{"compound": "MgAlRhO4", "space_group": "Fd-3m", "system": "random alloy", "method": "HSE", "theoretical band gap with SOC [eV]": 3.64}
{"compound": "Y3InS6 (yttrium indium sulfide)", "space_group": "R3", "method": "GGA-PBEsol", "lowest Γ-point phonon frequency excluding acoustic modes (imaginary reported as negative) [cm-1]": 76.55, "orientationally averaged electronic relative permittivity εr,∞": 7.085, "mean long-wavelength refractive index": 2.662, "refractive index difference ne − no": -0.023}
{"compound": "NiPd12Zn3", "space_group": "P4/mmm", "method": "r²SCAN + SOC", "spin magnetization [T]": 0.11}
{"compound": "Rb2PbNb2O7 (rubidium lead niobium oxide)", "space_group": "Imm2", "method": "r²SCAN", "energy above hull (E_hull) [meV/atom]": 0.0, "atomization energy per atom [eV atom⁻¹]": 5.57, "calculated density [g/cm3]": 6.02, "energy of formation including the spin-orbit interaction [eV atom⁻¹]": -2.458}
{"compound": "NaHgSbO4", "space_group": "I-4", "method": "GGA-PBEsol", "volume per atom [Å³ per atom]": 18.5}
{"compound": "Y4MgAu5", "space_group": "P4/mmm", "method": "r²SCAN", "Y 4d PDOS at EF (states/eV/Y atom)": 0.67, "Au 5d PDOS at EF (states/eV/Au atom)": 0.075}
{"compound": "Ba2GaGeN", "space_group": "P21/m", "method": "r²SCAN + SOC", "remark": "The undoped crystal's own electrons and holes change the coefficient by 10 μV/K or more up to 10¹⁹ per cm³ at 300 K, up to 10²⁰ at 600 K and up to 10²⁰ at 900 K, and the second set's often at heavier doping and lower temperature too. Those values hang on the gap, and on giving electrons and holes the same relaxation time. r2SCAN usually makes a gap too narrow. HSE06 gives these bands a gap of 0.37 eV", "lowest principal conductivity over scattering time at 300 K without doping [×10¹⁸ per Ω m s]": 0.099, "lowest principal conductivity over scattering time at 600 K without doping [×10¹⁸ per Ω m s]": 0.73, "lowest principal conductivity over scattering time at 900 K without doping [×10¹⁸ per Ω m s]": 1.7}
{"compound": "α-Si3N4", "space_group": "P31c", "method": "r²SCAN", "theoretical minimum direct band gap [eV]": 5.40, "expt.": "optical gap 5.6 eV (powder, diffuse reflectance edge)"}
{"compound": "Ba2AuNpS5 (barium gold neptunium sulfide)", "space_group": "Cmc21", "method": "r²SCAN+rVV10", "shortest Au–S distance [Å]": 2.38, "shortest Np–S distance [Å]": 2.60, "shortest Ba–S distance [Å]": 3.07}
{"compound": "Fe2Ge3O8", "space_group": "C2/m", "method": "r²SCAN+U", "Néel temperature [K]": 12, "T_ord (mean field) [K]": 19, "Curie-Weiss temperature θCW [K]": 0.92, "total magnon bandwidth W_mag [meV]": 4.6, "maximum magnon propagation speed [km/s]": 0.82, "lowest magnon propagation speed [km/s]": 0.42}
{"compound": "Dy3Au3Sb4", "space_group": "I-43d", "method": "r²SCAN", "conduction-band effective mass [m_e]": 0.29}
{"compound": "CaSnO3(01-12) (R-3) grown on KNbO3(100) (Amm2), lattice match 2", "method": "r²SCAN+rVV10", "work of separation per unit area [J/m²]": 0.848, "shortest distance across the interface [Å]": 2.30, "interface dipole [eV]": 1.04}
{"compound": "intermetallic Y3Ni6Sn5", "space_group": "Immm", "method": "r²SCAN", "optical reflectivity R at 450 nm [%]": 43, "optical reflectivity R at 550 nm [%]": 44, "optical reflectivity R at 633 nm [%]": 49, "optical reflectivity R at 650 nm [%]": 50}
{"compound": "SrGa2Sb2O7", "space_group": "R32", "method": "HSE", "theoretical minimum direct band gap [eV]": 4.59, "theoretical band gap with SOC [eV]": 4.32, "theoretical Eg^dir (with SOC) [eV]": 4.58}
{"compound": "Ba2N2F", "space_group": "C2/c", "method": "r²SCAN", "shear modulus μ [GPa]": 20.7, "elastic modulus [GPa]": 53.6, "Poisson coefficient": 0.29, "calculated density [g/cm3]": 5.39, "incompressibility K [GPa]": 42.0, "Ranganathan–Ostoja-Starzewski anisotropy index": 0.33}
{"compound": "BiInO3", "space_group": "Pna21", "method": "the study of doping limits (r²SCAN, against HSE06's band edges)", "CBM energy minus n-type Fermi-level pinning energy [eV]": 1.35, "p-type pinning energy relative to the VBM [eV]": 1.06}
{"compound": "langasite-type Sr3Ga3NbSi2O14", "method": "r²SCAN", "u_rms of Sr along c at 298 K [Å]": 0.084, "rms displacement of Sr perpendicular to c at 298 K [Å]": 0.088, "u_rms of Ga along c at 298 K [Å]": 0.070, "rms displacement of Ga perpendicular to c at 298 K [Å]": 0.076, "u_rms of Nb along c at 298 K [Å]": 0.064, "rms displacement of Nb perpendicular to c at 298 K [Å]": 0.074}
{"compound": "I-Cu2WS4", "space_group": "I-42m", "method": "r²SCAN+D4", "volume per atom [Å³ per atom]": 21.2}
{"compound": "TmVO4", "space_group": "I41/amd", "method": "GAM", "net magnetization [μ_B/atom]": 0.33}
{"compound": "TaSi2(0001) (P6422) grown on InGaAs2(100) (P-4m2) [zincblende (110)]", "method": "r²SCAN+rVV10", "shortest distance across the interface [Å]": 2.35, "interface dipole [eV]": -0.03}
{"compound": "Hf2NiSi2", "space_group": "C2/m", "method": "r²SCAN", "product of resistivity and electron mean free path along the least favourable axis [×10⁻¹⁶ Ω m²]": 23.4}
{"compound": "NaMnAlO3 (sodium manganese aluminum oxide)", "space_group": "R3m", "method": "r²SCAN+U", "shear modulus μ [GPa]": 68, "elastic modulus [GPa]": 173}
{"compound": "Hf2TiV3In2C2", "space_group": "Fmmm", "method": "r²SCAN+SOC", "remark": "doubtful: the cell and its end members may not have kept one structure", "formation energy referenced to the P4/mmm phases of HfTi2InC and HfV2InC [meV/atom]": -3.122}
{"compound": "chalcopyrite BeSnAs2", "method": "HSE06 + SOC", "intrinsic Saa(600 K) [μV K⁻¹]": -230, "intrinsic Saa(900 K) [μV K⁻¹]": -160, "Seebeck tensor component Scc at 600 K without doping [μV K⁻¹]": 750, "Seebeck tensor component Scc at 900 K without doping [μV K⁻¹]": 470}